At the r²SCAN level, tetragonal MgBeSi2As4 (I-4, No. 82) shows an average volume per atom of 21 Å³ per atom. According to r²SCAN, triclinic SrAl2(SeO3)4 (P-1, No. 2) has a CBM effective mass of 2.70 m_e. According to r²SCAN, the random-alloy phase of ZrxHf1−xCuSi2 (x = 0.5) (P4/nmm, No. 129) has a ΔE_f of -0.5 eV atom⁻¹. At the r²SCAN level, a (001)-oriented tetragonal SrCoZn2Ga surface (P4/mmm, No. 123) (top layer CoZn2, then SrGa) shows a work function Φ of 4.4 eV. According to r2SCAN + SOC, cubic ScCoPdAl (F-43m, No. 216) has a magnetocrystalline anisotropy K of -0.75 MJ/m³ and a magnetocrystalline anisotropy (MCA) of -0.28 meV per magnetic atom. At the r2SCAN+rVV10 level, monoclinic PdTiSe2 (C2/m, No. 12) shows a mean Bader basin volume V_Bader of Pd of 19.7 Å^3, a mean Bader basin volume V_Bader of Ti of 10.4 Å^3 and a mean Bader basin volume V_Bader of Se of 28.4 Å^3. Measurements on VTe2 (C2/m) find a volume of 24.47 Å³/atom (diffraction). At the rVV10 level, hexagonal vanadium(IV) telluride (VTe2) (P-6m2, No. 187) shows an average volume per atom of 27 Å³ per atom. At the HSE06 level, triclinic LaY3Mo4O14 (P-1, No. 2) shows a magnitude of the largest Mo magnetic moment within atomic spheres of 1.14 μB.